Calculated properties

At the PBE level, LiOsSn2O6 [Fm-3m] shows a lowest optical-branch frequency at the BZ center (negative for an imaginary mode) of -193.6 1/cm.

At the non-SCC DFTB (tight binding) level, w-BN [P63mc] shows a lowest optical-branch frequency at the BZ center (negative for an imaginary mode) of 461.7 1/cm.

At the PBE+D3(BJ) level, Mg2PI [R3m] shows a lowest optical-branch frequency at the BZ center (negative for an imaginary mode) of 49.25 1/cm.

According to MACE-MPA-0 (machine-learned potential), wurtzite ZnO (+1.5% uniaxial strain along [0001]) has a lowest optical-branch frequency at the BZ center (negative for an imaginary mode) of 92.86 1/cm.

At the MACE-MPA-0 (machine-learned potential) level, diamond cubic Sn (+1.5% biaxial strain in the (001) plane) shows a lowest optical-branch frequency at the BZ center (negative for an imaginary mode) of 153.2 1/cm.

According to MACE-MPA-0 (machine-learned potential), MoTiN2 [P-6m2] has a lowest optical-branch frequency at the BZ center (negative for an imaginary mode) of 202.8 1/cm.

At the PBEsol level, PdTe2 [P-3m1] (+2.4% biaxial strain in the (0001) plane) shows a lowest optical-branch frequency at the BZ center (negative for an imaginary mode) of 71.37 1/cm, a ρph(300 K) in the ab plane of 18.65 μΩ cm, an e-ph resistivity at room temperature (I ∥ c) of 23.43 μΩ cm, an electron-phonon coupling constant λ of 0.521 and a mean free path of electrons at room temperature of 7.354 nm. Experimentally, unstrained PdTe2 (CdI2 type, P-3m1) has a resistivity of 60 μΩ cm (ceramic, 300 K, electrical resistivity). Experimentally, unstrained PdTe2 (P-3m1) has an electron–phonon coupling constant of 0.59 (polycrystal, by McMillan's formula, McMillan formula with mu* = 0.13). Experimentally, unstrained PdTe2 (hexagonal layered P-3m1) has a resistivity of 24 μΩ cm (single crystal, in the basal plane, 300 K, four-probe electrical resistivity).

According to r2SCAN, W2VTa [P4/mmm] has a lowest optical-branch frequency at the BZ center (negative for an imaginary mode) of 139.2 1/cm.